First-principles data

orthorhombic La3InTe2 (Immm, orthorhombic) by r2SCAN+rVV10 → nearest neighbours (La–In) 3.25 Å, nearest neighbours (La–Te) 3.25 Å
hexagonal Ti6CoGa2 (P-62m, hexagonal), manganese-for-titanium substitution (14-fold site), 8.33% Mn by HSE06 → density of states within about 0.4 eV of the Fermi level 0.572 states/eV per atom, spin polarisation near the Fermi level 14.83 %, largest spin moment on one atom 4.092 μB
monoclinic Mn3CoP4 (Pm, monoclinic) by r2SCAN → calculated band gap 0.00 eV
rhombohedral CdH12TeO9 (R3, rhombohedral), at 4.5 GPa by HSE06+BSE → binding energy of the lowest direct exciton 1.583 eV, energy of the lowest bright exciton 4.399 eV, refractive index at 589 nm with excitons 1.777
monolayer antimonene on NbS2 by r2SCAN+rVV10 with HSE06 band edges (remark: this method failed a lab check: a barrier's change between two contacts, against spectra) → electron barrier 1.466 eV, hole barrier 0.003 eV
tetragonal CoPdAl2 (P4/mmm, tetragonal) by r2SCAN → resistivity times mean free path along worst axis 14.6 ×10⁻¹⁶ Ω m², spin polarisation of current 43 %
orthorhombic Sr2AlTiS5 (Cmc21, orthorhombic) by r2SCAN → bulk modulus 53 GPa
orthorhombic lanthanum indium oxide by HSE06 → lattice constant a 5.939 Å, lattice constant b 8.240 Å, lattice constant c 5.712 Å [lab value: a = 5.941, b = 8.219, c = 5.725 Å (orthorhombic perovskite, single crystal, Pnma setting, on the paper's own axes)]